composition & method & unit-cell volume [Å³] \\
\hline
Mg3MnNi2 (Ti2Ni type, Fd-3m, 96 atoms per cell, powder, X-ray and neutron diffraction) & experiment & 1540 \\
CuAl2 (C16, I4/mcm, Z = 4, stable form) & experiment & 178 \\
Eu(CoAs)2 (I4/mmm, Z = 2, 295 K, laboratory powder XRD) & experiment & 174 \\
Sm3Te4 (Th3P4 type, I-43d, Z = 4, single crystal) & experiment & 856 \\